Simulation summary

1. LaNi2Ga [R-3m]: MACE-MPA-0 (machine-learned potential) mean atomic volume 18.5 Å³/atom
2. MgNbRuGa [F-43m]: r2SCAN meta-GGA mean atomic volume 15.3 Å³/atom
3. monoclinic NiWO4: r²SCAN+rVV10 mean atomic volume 10.5 Å³/atom; vs experimental value: volume = 10.65 Å³/atom (diffraction)
4. CrAl5 [P-62m]: SevenNet-0 (machine-learned potential) mean atomic volume 15.0 Å³/atom
5. Rb2K2Sr3CaSb4 [Fmm2]: r²SCAN+D3(BJ) mean atomic volume 42.9 Å³/atom
6. Cd3SbBr3 [Pm-3m]: DFT (PBEsol) mean atomic volume 27.6 Å³/atom
7. BaCrF6 [R-3m], +1% (0001) biaxial strain: r²SCAN+rVV10 mean atomic volume 13.8 Å³/atom; vs experimental value: unstrained BaCrF6 (R-3m): volume = 13.83 Å³/atom (diffraction)
8. C16H11N3 [P-1], under 1 GPa pressure: rVV10 mean atomic volume 8.9 Å³/atom; vs experimental value: C16H11N3 (P-1) at ambient pressure: volume = 9.89 Å³/atom (293 K, diffraction)